DFT results

| Compound | Space group | Case | Theory | Remark | Result | experiment |
|---|---|---|---|---|---|---|
| La3PdAg2In3 | P-62m | - | DFT-r2SCAN | - | ΔH_f -0.63 eV atom⁻¹ | - |
| Ba2SrAg3O6 | P4/mmm | - | DFT-r2SCAN | - | G-modulus 30.5 GPa; elastic modulus 81.4 GPa; Poisson's coefficient ν 0.33; crystal density 6.27 g/cm^3; B 78.7 GPa; A^U 2.5 | - |
| C13H6F5N | P-1 | - | r2SCAN+rVV10 | - | shortest C–H distance 1.08 Å; shortest C–F distance 1.32 Å; shortest C–N distance 1.34 Å; shortest C–C distance 1.35 Å | - |
| Fe5O2F8 | P2_1/c | - | r2SCAN+U | - | V_zz(O) -3.62 ×10²¹ V/m²; quadrupole asymmetry parameter for oxygen 0.34; magnitude of e²qQ/h at the O site 2.24 MHz; highest pure quadrupole resonance frequency of oxygen 0.657 MHz | - |
| Hf6PdSn2 | P-62m | - | DFT-r2SCAN | - | CIE L* 78; a* 1; CIE b* 4; CIELAB chroma C* 4 | - |
| Ce4Fe3B6 | R-3m | - | DFT-r2SCAN | - | ΔH_f -0.37 eV atom⁻¹ | - |
| amorphous Si68Y20Al12 oxynitride with 60% N | - | - | r2SCAN+rVV10 | a learned potential made the glass | minimum thermal conductivity κ_min at 300 K from the Cahill model 1.3 W/m-K; Cahill–Pohl κ_min in the high-temperature limit 1.7 W/m-K; longitudinal acoustic (LA) sound velocity v_LA 7.70 km/s; transverse speed of sound 4.27 km/s | - |
| 2H delafossite cuprous aluminate | - | - | r2SCAN+D3(BJ)-ATM | - | ε(0) 9.0 | CuAlO2 (R-3m): static permittivity = 9.3 (single crystal, in the basal plane, infrared reflectance and fringe fit) |
| SiSeS | Cmmm | N_S defect | DFT-HSE06 | further charges may be stable | E(0/1-) - E_VBM 0.97 eV; E_CBM - E(0/1-) 2.07 eV | - |
| SrGaPuO5 | C2/c | - | DFT-r2SCAN | - | magnetization M 0.38 μ_B/atom | - |
| Ba2MgAlBO6 | R3m | - | HSE06+BSE | - | lowest direct exciton binding energy 0.669 eV; 589 nm refractive index with excitonic contributions included 1.944 | - |
| Mg3ZnAl3Ge2 | P-62m | - | DFT-r2SCAN | metallic, and in good metals electrons carry most of the heat | κ_e (Wiedemann–Franz, 300 K) 31 W/m-K; bulk-to-shear modulus ratio 1.96; v_l 5.67 km/s; shear sound velocity 3.13 km/s; average sound velocity 3.49 km/s; Debye temperature θ_D 397 K; minimum phonon thermal conductivity 0.97 W/m-K | - |
| TiFe4Si3 | P4/mmm | at 300 K | DFT-r2SCAN | - | lattice heat conductivity 43 W/m-K; lattice contribution to thermal conductivity in the isotopically pure limit 47 W/m-K; lattice thermal conductivity at a grain size of 100 nm 29 W/m-K; phonon thermal diffusivity 13 mm²/s; isochoric heat capacity Cv 3.22 MJ/(m³ K); anharmonic linewidth/frequency (heat-capacity-weighted, %) 0.27 | - |
| Cu2CdTiTe4 | I-42m | - | DFT-PBEsol | - | calculated direct band gap 0.428 eV | - |
| BaSc2F8 | C2/m | - | DFT-HSE06 | - | high-frequency relative permittivity 2.55; index of refraction 1.60; birefringence Δn 0.028; below-bandgap Fresnel reflectance 0.053; electronic polarizability volume 11.0 Å³ per formula unit | - |
| Au3Sb | Cmcm | - | DFT-r2SCAN | - | bandwidth of hyperbolic dispersion 0.00 eV; avg. Im ε_inter for λ from 800 to 2500 nm 50 | - |
| BaLaPd4Sn2 | P-6m2 | (0001)-oriented surface, a half-occupied layer of Ba termination above Pd | DFT-r2SCAN | - | tensile surface stress τ averaged over in-plane directions 0.3 N/m | - |
| Ti3SiO | Cmcm | - | r2SCAN+rVV10 | - | ΔH_f -1.63 eV atom⁻¹ | - |
| Ba2CaSe3 | P-3m1 | - | DFT-r2SCAN | - | crystal density 4.627 g/cm^3; mean NN distance 3.175 Å; lattice constant a 4.528 Å; cell parameter along the c axis 11.15 Å; mean distance d_avg of the 6 nearest atoms from the Se site 3.211 Å | - |
| AgIn5 | P4/mmm | - | DFT-HSE06 | without LO-TO splitting | highest phonon wavenumber at q = 0 (without LO–TO splitting) 109 cm⁻¹ | - |
| Cd2Si2AsP3 | C2 | (11-1)-oriented surface, P termination above Si and, on the other side, P termination above CdSi | DFT-r2SCAN | - | average surface energy 0.76 J/m^2; onset of empty surface states below the bulk CB edge 0.39 eV; average isotropic surface stress (positive = tensile) 0.9 N/m | - |
| beta-lithium gallate | - | - | DFT-r2SCAN | without LO-TO splitting | highest phonon wavenumber at q = 0 (without LO–TO splitting) 715 cm⁻¹ | - |
| SrCaAg2Zn2 | P-3m1 | - | DFT-r2SCAN | - | V_zz(Zn) 6.00 ×10²¹ V/m²; quadrupole asymmetry parameter for zinc 0.00; magnitude of e²qQ/h at the Zn site 17.7 MHz; highest pure quadrupole resonance frequency of zinc 5.31 MHz | - |
| ilmenite TiSnO3 | - | light: lamp, lifetime: 1, gap: G0W0, bands: semilocal | AMSET (on r2SCAN's bands) | - | electron mobility μ_n in the solar cell 21.8 cm²/Vs; hole mobility μ_p in the solar cell 146.4 cm²/Vs | - |
| Pb5HgSeTe5 | P3m1 | - | PET-OMAD-S (machine-learned potential) | - | ΔH_f -0.32 eV atom⁻¹ | - |
| Mo2NbVSe8 | Pmm2 | - | DFT-r2SCAN | doubtful: it includes the strain energy of another functional's geometry | ΔH_f -0.80 eV atom⁻¹ | - |
| Ca2AgGa | Amm2 | - | DFT-r2SCAN | - | G-modulus 14 GPa; elastic modulus 38 GPa | - |
| VMnNi2 | P4/mmm | - | DFT-r2SCAN | - | wavelength at the reflectance minimum 410 nm; reflectance at the dip minimum 60 % | - |
| V5Si | Cmmm | - | DFT-r2SCAN | - | electronic DOS in a window of about ±0.2 eV centered on the Fermi energy 0.839 states/eV per atom; directionally averaged bare plasma frequency 3.372 eV; mean ρ_0 × λ over crystal directions 13.20 10⁻¹⁶ Ω m² | - |
| Hf6C3N2O | P-1 | neutral Vac_C defect (site 2 of 2), 36-atom supercell | DFT-PBEsol | - | electronic DOS in a window of about ±0.4 eV centered on the Fermi energy 0.278 states/eV per atom | - |
| K2CuP | Cmcm | - | r2SCAN+SOC | The undoped crystal's own electrons and holes change the coefficient by 10 μV/K or more up to 10¹⁸ per cm³ at 900 K, and the second set's often at heavier doping and lower temperature too. Those values hang on the gap, and on giving electrons and holes the same relaxation time. r2SCAN usually makes a gap too narrow. HSE06 gives these bands a gap of 1.88 eV | Seebeck coefficient S of the undoped material at 900 K -648 μV/K | - |
| Y2Mo3O12 (yttrium molybdate) | P-42_1m | Co_Mo defect, on the 4e position, fractional coordinates 0.21, 0.71, 0.64 | r2SCAN with HSE06 band edges | - | N_unpaired (q = +1) 2; N_unpaired (q = -1) 4; N_unpaired (q = -2) 5; N_unpaired (q = -3) 4 | - |